Computed values

compound  symmetry  system  measured  theory  remark  result
GeSiS<sub>4</sub>  I-4  Ge antisite on the Si site, in the growth that favours it most  -  r²SCAN with HSE06 band edges  further charges may be stable  defect formation energy of the +2 charge state for E<sub>F</sub> at the valence band edge 0.14 eV; defect formation energy of the +1 charge state for E<sub>F</sub> at the valence band edge -0.06 eV; defect formation energy of the 0 charge state for E<sub>F</sub> at the valence band edge 0.02 eV
LaTiIr  P4/nmm  -  -  r²SCAN  -  λ<sub>dip</sub> (reflectance) 550 nm; R at the reflectance dip 43 %
YSiS  P3m1  -  -  PBEsol  -  average volume per atom 20.3 Å³ per atom
EuNi2As2  I4/mmm  -  -  r²SCAN  -  root-mean-square displacement of Eu along one axis at 0 K 0.035 Å; root-mean-square displacement of Ni along one axis at 0 K 0.050 Å; root-mean-square displacement of As along one axis at 0 K 0.042 Å
Bi<sub>2</sub>O<sub>2</sub>(SO<sub>4</sub>)  C2/c  -  -  HSE06  -  theoretical minimum direct band gap 4.35 eV
MgAs<sub>2</sub>O<sub>6</sub>  P-31m  at 600 K  -  r²SCAN  -  percentage ratio of third-order to harmonic forces under classical thermal sampling 14; percentage of the inverse lifetime of heat-carrying phonons due to four-phonon collisions 8; percentage of lattice thermal conductivity from wave-like tunnelling 5
Pb<sub>2</sub>Sb<sub>2</sub>O<sub>7</sub>  Ima2  at 300 K  -  r²SCAN  -  lattice thermal conductivity κ<sub>L</sub> in the a direction 1.8 W m-1 K-1; lattice thermal conductivity along [010] 1.6 W m-1 K-1; lattice thermal conductivity κ<sub>l</sub> in the c direction 1.6 W m-1 K-1
NbVMn2  P4/mmm  -  -  r²SCAN  -  elastic shear modulus 54.9 GPa; E 136 GPa; Poisson's ratio ν 0.24; crystal density 7.29 g/cm^3; K 85.4 GPa; universal anisotropy index (5G_V/G<sub>R</sub> + K<sub>V</sub>/K<sub>R</sub> − 6) 0.03
chalcopyrite ZnGeAs2  I-42d  -  volume 22.40 Å³/atom (diffraction)  r²SCAN  -  average volume per atom 22.6 Å³ per atom
Na<sub>2</sub>Y<sub>2</sub>NpSe<sub>6</sub>  C2/m  -  -  r²SCAN+rVV10  -  V<sub>zz</sub>(Na) -0.089 ×10²¹ V/m²; EFG asymmetry (Na) 0.10; Na quadrupolar coupling magnitude 0.223 MHz; highest NQR transition frequency for Na 0.112 MHz; V<sub>zz</sub>(Y) 1.45 ×10²¹ V/m²; EFG asymmetry (Y) 0.33
Y<sub>3</sub>ScO<sub>6</sub>  R3  -0.8% uniaxial strain along [0001]  -  revM11  -  theoretical band-gap energy 11.55 eV
Ca<sub>2</sub>IrO<sub>4</sub>  Pbca  -  -  r²SCAN  -  electron effective mass m* 10.00 m_0
Mg2VI6  C2/m  temperature: 300  -  Boltzmann equation in r²SCAN+U+rVV10  -  ratio of maximum to minimum directional lattice thermal conductivity at 300 K from r2SCAN+U with van der Waals corrections 7.3; mean relative phonon linewidth at 300 K (dispersion-corrected r2SCAN+U) 3.5 %; wave-like tunneling fraction of the lattice thermal conductivity at 300 K from the Boltzmann transport equation with r2SCAN+U 4.00 %
bixbyite Y<sub>2</sub>O<sub>3</sub>  -  pair made of a Ca-on-Y substitution and an Y vacancy  -  PBE0  the host may rearrange around Ca_Y–v_Y(+1); the host may rearrange around Ca_Y–v_Y(0)  transition level ε(1+/0) measured from the VBM 1.23 eV
HfPd<sub>4</sub>Au<sub>2</sub>  P1  -  -  r²SCAN  -  bare plasma frequency ω<sub>pl</sub> 3.33 eV; root mean square (RMS) electron velocity on the Fermi surface 4.79 ×10⁵ m/s; product of electrical resistivity ρ and carrier mean free path λ 23.0 ×10⁻¹⁶ Ω m²; smallest intraband plasma frequency 2.94 eV; Drude plasma energy (maximum over directions) 3.63 eV; electrical resistivity times electron mean free path (ρ·λ) for transport along the best axis 19.6 ×10⁻¹⁶ Ω m²
TlSbO<sub>3</sub>  P6<sub>3</sub>22  -  -  r²SCAN+rVV10  -  number of electrons in occupied 5p states per Sb atom 1.1; centroid of the occupied Sb 5p PDOS (E<sub>VBM</sub> = 0) -5.32 eV; number of electrons in occupied 2p states per O atom 5.0; centroid of the occupied O 2p PDOS (E<sub>VBM</sub> = 0) -3.33 eV
Au<sub>3</sub>NbSeTe<sub>3</sub>  R3m  -  -  PBEsol  -  elastic constant C<sub>13</sub> 21.93 GPa; elastic constant C<sub>33</sub> 57.54 GPa; elastic constant C<sub>44</sub> 20.37 GPa; ν (Hill average) 0.266; longitudinal wave speed c<sub>L</sub> in a polycrystal 2.655 km/s; polycrystalline shear wave velocity 1.499 km/s
rhombohedral perovskite LaCuO<sub>3</sub>  -  +1.2% uniaxial strain along [11-20]  -  MACE-MPA-0 (machine-learned potential)  -  lowest zone-center optical phonon frequency (negative if imaginary) 56.57 cm-1
MgPt(BO<sub>3</sub>)<sub>2</sub>  R-3  -  -  r²SCAN  -  root-mean-square displacement of Mg along one axis at 298 K 0.070 Å; root-mean-square displacement of Pt along one axis at 298 K 0.048 Å; root-mean-square displacement of B along one axis at 298 K 0.064 Å; root-mean-square displacement of O along one axis at 298 K 0.069 Å
CaSn<sub>3</sub>S<sub>4</sub>  Pm  -  -  r²SCAN+rVV10  -  K 43.4 GPa
Ba<sub>3</sub>BiSn<sub>2</sub>O<sub>9</sub>  P-3m1  -  -  r²SCAN  -  N(E<sub>F</sub>) with SOC 0.08 per eV per atom
PdGe on AlAs(110)  -  -  -  r²SCAN  -  interfacial energy 0.91 J m-2
zircon (ZrSiO<sub>4</sub>)  -  pair made of a N-on-O substitution and a P-on-Si substitution  -  r²SCAN  the host may rearrange around N_O–P_Si(+3)  binding energy E<sub>b</sub> (positive means attraction) for N<sub>O</sub><sup>••</sup> + P<sub>Si</sub><sup>•</sup> → (N<sub>O</sub>–P<sub>Si</sub>)<sup>•••</sup> -0.83 eV
β-brass (CuZn)  Pm-3m  -  -  r²SCAN+rVV10, for its lowest face  -  specific surface energy 1.62 J m-2; work function Φ 4.86 eV